Calculated properties

At the r²SCAN level, Zr2PdAu3Al2 (P3m1, No. 156) shows an energy above the convex hull of 49 meV/atom, a cohesive energy of 4.80 eV/atom, an electronic density of states at the Fermi level N(EF) of 0.49 per eV per atom, a Sommerfeld parameter γ from the bare DOS at EF of 9.20 mJ/(mol K²), a ρ of 10.71 g cm⁻³ and a formation energy per atom including spin-orbit coupling of -0.712 eV/atom.
According to r²SCAN+rVV10, TiIrTe4 (P2/m, No. 10) has an energy above the convex hull of 98 meV/atom, a cohesive energy of 4.24 eV/atom, an electronic density of states at the Fermi level N(EF) of 0.48 per eV per atom, a Sommerfeld parameter γ from the bare DOS at EF of 6.84 mJ/(mol K²), a ρ of 7.75 g cm⁻³ and a formation energy per atom including spin-orbit coupling of -0.482 eV/atom.
According to r²SCAN, La2Co2Si2C (C2/m, No. 12) has an energy above the convex hull of 9 meV/atom, a cohesive energy of 5.46 eV/atom, an electronic density of states at the Fermi level N(EF) of 0.50 per eV per atom, a Sommerfeld parameter γ from the bare DOS at EF of 8.19 mJ/(mol K²) and a ρ of 6.21 g cm⁻³.
At the r²SCAN level, Sm3Ga (Pm-3m, No. 221) shows an electronic density of states at the Fermi level N(EF) of 1.14 per eV per atom, a Sommerfeld parameter γ from the bare DOS at EF of 10.76 mJ/(mol K²) and a ρ of 7.92 g cm⁻³.
According to r²SCAN+U, ZnMo2O4 (Fd-3m) has a 50 K vibrational entropy of 7.7 J/(mol K), a 100 K vibrational entropy of 30.8 J/(mol K), a 200 K vibrational entropy of 84.7 J/(mol K), a 298 K vibrational entropy of 133.0 J/(mol K), a 600 K vibrational entropy of 238.7 J/(mol K) and a 1000 K vibrational entropy of 324.1 J/(mol K).
At the r²SCAN level, Nb2Te (C2/m) shows an energy above the convex hull of 19 meV/atom, a cohesive energy of 5.37 eV/atom, an electronic density of states at the Fermi level N(EF) of 0.51 per eV per atom, a Sommerfeld parameter γ from the bare DOS at EF of 3.57 mJ/(mol K²), a ρ of 8.28 g cm⁻³ and a formation energy per atom including spin-orbit coupling of -0.323 eV/atom.
According to r²SCAN, Sc3RhIn3Si2 (P-62m, No. 189) has an energy above the convex hull of 114 meV/atom, a cohesive energy of 4.44 eV/atom, an electronic density of states at the Fermi level N(EF) of 0.30 per eV per atom, a Sommerfeld parameter γ from the bare DOS at EF of 6.48 mJ/(mol K²) and a ρ of 6.09 g cm⁻³.
At the r²SCAN level, PbZrO3 (P21/c) shows an isochoric heat capacity CV at T = 50 K of 26.0 J/(mol K), an isochoric heat capacity CV at T = 100 K of 52.0 J/(mol K), an isochoric heat capacity CV at T = 200 K of 87.0 J/(mol K), an isochoric heat capacity CV at T = 298 K of 103.0 J/(mol K), an isochoric heat capacity CV at T = 600 K of 118.5 J/(mol K) and an isochoric heat capacity CV at T = 1000 K of 122.5 J/(mol K).
At the r²SCAN level, Y3C4 (P4/mnc, No. 128) shows an energy above the convex hull of 0.0 meV/atom, a cohesive energy of 6.59 eV/atom, an electronic density of states at the Fermi level N(EF) of 0.20 per eV per atom, a Sommerfeld parameter γ from the bare DOS at EF of 3.36 mJ/(mol K²) and a ρ of 4.96 g cm⁻³.
According to PBEsol+DMFT, LuSc3Ti2Co6 (Cm, No. 8) has a γ of 39.53 mJ/(mol K²).
According to r²SCAN, BiGaCrO6 (P42nm, No. 102) has a 50 K vibrational entropy of 8.1 J/(mol K), a 100 K vibrational entropy of 35.1 J/(mol K), a 200 K vibrational entropy of 101.7 J/(mol K), a 298 K vibrational entropy of 162.9 J/(mol K), a 600 K vibrational entropy of 297.0 J/(mol K) and a 1000 K vibrational entropy of 405.9 J/(mol K).
At the r²SCAN level, Sc4RhGe8 (Pmm2, No. 25) shows an energy above the convex hull of 85 meV/atom, a cohesive energy of 4.62 eV/atom, an electronic density of states at the Fermi level N(EF) of 0.37 per eV per atom, a Sommerfeld parameter γ from the bare DOS at EF of 11.3 mJ/(mol K²) and a ρ of 6.06 g cm⁻³.
According to r²SCAN+rVV10, amorphous Ge5Te89Se6 (remark: a learned potential made the glass) has a lattice vibrational entropy at 300 K of 6.16 k_B per atom and a zero-point energy (ZPE) of 17.0 meV/atom.
At the first-order quasi-harmonic phonons in HSE06 (with r²SCAN's k-mesh correction) level, Sc3GaC (Pm-3m) shows a mean linear thermal expansivity αV/3 at 300 K from HSE06 of 7.7 ×10⁻⁶ K⁻¹, a HSE06 average coefficient of linear thermal expansion between 300 and 1000 K of 8.6 ×10⁻⁶ K⁻¹, an average Grüneisen parameter at 300 K (HSE06) of 1.25, an isochoric temperature derivative of pressure at 300 K from the HSE06 hybrid functional of 2.47 MPa/K, a HSE06 bulk modulus (Reuss average) at 300 K of 105.7 GPa and a heat capacity at constant pressure at 300 K by HSE06 of 108.0 J/(mol K).
At the r²SCAN+rVV10 level, Pr4SiBr6 (Pbam, No. 55) shows an energy above the convex hull of 32 meV/atom, an electronic density of states at the Fermi level N(EF) of 0.31 per eV per atom, a Sommerfeld parameter γ from the bare DOS at EF of 8.1 mJ/(mol K²) and a ρ of 4.31 g cm⁻³.
At the r²SCAN level, CaTaGe3 (P63/mmc, No. 194) shows an energy above the convex hull of 81 meV/atom, a cohesive energy of 4.72 eV/atom, an electronic density of states at the Fermi level N(EF) of 0.23 per eV per atom, a Sommerfeld parameter γ from the bare DOS at EF of 2.70 mJ/(mol K²), a ρ of 7.19 g cm⁻³ and a formation energy per atom including spin-orbit coupling of -0.390 eV/atom.
According to PBEsol+DMFT, ScNbBi (I4/mmm, No. 139) (using the ScZrBi cell parameters) has a γ of 5.946 mJ/(mol K²).
According to r²SCAN, Ag3SiI2F6 (C2/m, No. 12) has an energy above the convex hull of 36 meV/atom, a cohesive energy of 3.62 eV/atom, an electronic density of states at the Fermi level N(EF) of 0.38 per eV per atom, a Sommerfeld parameter γ from the bare DOS at EF of 10.8 mJ/(mol K²), a ρ of 5.41 g cm⁻³ and a formation energy per atom including spin-orbit coupling of -1.863 eV/atom.
At the PBEsol+DMFT at 600 K with a fixed double counting level, Zr4MoC4 (I4/m, No. 87) shows a percentage of magnetic-ion-derived states at the poorer edge of the DMFT gap Eg, reported as 0 if Eg is zero or set by a wide band of 0.00 % and an electronic heat capacity coefficient by DMFT of 9.72 mJ/(mol K²).
According to r²SCAN, Hf3Ti2Cu3 (Immm, No. 71) has an energy above the convex hull of 86 meV/atom, a cohesive energy of 5.08 eV/atom, an electronic density of states at the Fermi level N(EF) of 0.96 per eV per atom, a Sommerfeld parameter γ from the bare DOS at EF of 18.08 mJ/(mol K²), a ρ of 10.13 g cm⁻³ and a formation energy per atom including spin-orbit coupling of -0.064 eV/atom.
According to PET-OMAD-S (machine-learned potential), CaLaAuCu (F-43m, No. 216) has a lowest optical-branch frequency at the BZ center (negative for an imaginary mode) of 63.71 cm⁻¹, an αV/3 (300 K) of 14.45 ×10⁻⁶ K⁻¹, a Grüneisen parameter at 300 K of 1.472, a constant-pressure heat capacity at 300 K of 99.56 J/(mol K) and a standard entropy at 298.15 K of 189.24 J/(mol K).
According to r²SCAN, Sr2CuRhO6 (I4/m) has an energy above the convex hull of 25 meV/atom, a cohesive energy of 4.73 eV/atom, an electronic density of states at the Fermi level N(EF) of 0.20 per eV per atom, a Sommerfeld parameter γ from the bare DOS at EF of 4.8 mJ/(mol K²) and a ρ of 6.07 g cm⁻³.
At the PBEsol+DMFT level, D019 Ni3In shows a γ of 28.092 mJ/(mol K²). As measured, it has a Sommerfeld coefficient of 51.6 mJ/(mol K²) (with the phonons' share taken from Ni₃Sn, at a low temperature, from the heat capacity, on a sintered polycrystal).
According to r²SCAN, Pt6CuGa (Fm-3m, No. 225) has an energy above the convex hull of 35 meV/atom, a cohesive energy of 5.38 eV/atom, an electronic density of states at the Fermi level N(EF) of 0.99 per eV per atom, a Sommerfeld parameter γ from the bare DOS at EF of 18.72 mJ/(mol K²), a ρ of 18.41 g cm⁻³ and a formation energy per atom including spin-orbit coupling of -0.253 eV/atom.
According to PBEsol+DMFT, HfNbCN (P-6m2, No. 187) has a γ of 1.548 mJ/(mol K²).
At the r²SCAN level, Ca2Sc2Pb2O (I4/mmm) shows an energy above the convex hull of 0.0 meV/atom, a cohesive energy of 4.43 eV/atom, an electronic density of states at the Fermi level N(EF) of 0.11 per eV per atom, a Sommerfeld parameter γ from the bare DOS at EF of 1.82 mJ/(mol K²), a ρ of 6.07 g cm⁻³ and a formation energy per atom including spin-orbit coupling of -1.498 eV/atom.
At the r²SCAN level, Y2Zr3Ir2 (C2/m, No. 12) shows an energy above the convex hull of 85 meV/atom, a cohesive energy of 6.28 eV/atom, an electronic density of states at the Fermi level N(EF) of 0.97 per eV per atom, a Sommerfeld parameter γ from the bare DOS at EF of 16.03 mJ/(mol K²), a ρ of 8.60 g cm⁻³ and a formation energy per atom including spin-orbit coupling of -0.624 eV/atom.
At the r²SCAN+rVV10 level, amorphous Ta71Si24Ga5 oxide (remark: a learned potential made the glass) shows a lattice vibrational entropy at 300 K of 2.30 k_B per atom and a zero-point energy (ZPE) of 79.0 meV/atom.
According to r²SCAN, Ba3Cu4Al4 (I-43m, No. 217) has an energy above the convex hull of 127 meV/atom, a cohesive energy of 3.42 eV/atom, an electronic density of states at the Fermi level N(EF) of 1.07 per eV per atom, a Sommerfeld parameter γ from the bare DOS at EF of 27.7 mJ/(mol K²) and a ρ of 4.99 g cm⁻³.
According to LDA, bcc Sr has an αV/3 (300 K) of 24.34 ×10⁻⁶ K⁻¹, a Grüneisen parameter at 300 K of 1.163, a constant-pressure heat capacity at 300 K of 26.07 J/(mol K) and a standard entropy at 298.15 K of 53.51 J/(mol K). In the lab, Sr (Fm-3m) shows a linear thermal expansion coefficient of 23 10⁻⁶/K, a Grüneisen parameter of 1.1 (298 K, approximate), a heat capacity of 25.4 J/(mol K) (273 to 373 K, mean over 0-100 C) and a standard entropy of 54.4 J/(mol K) (298 K).
At the r²SCAN level, Sr2AlSi3 (Imm2, No. 44) shows an energy above the convex hull of 30 meV/atom, a cohesive energy of 3.95 eV/atom, an electronic density of states at the Fermi level N(EF) of 0.36 per eV per atom, a Sommerfeld parameter γ from the bare DOS at EF of 5.10 mJ/(mol K²) and a ρ of 3.38 g cm⁻³.
According to r²SCAN, quasi-harmonic to first order, at constant pressure, with the electrons' part, if any, orthorhombic Cu2GeSe3 (Imm2, No. 44) has a heat capacity at constant pressure at 300 K (r2SCAN) of 144.6 J/(mol K). As measured, it has a heat capacity of 148 J/(mol K) (300 K).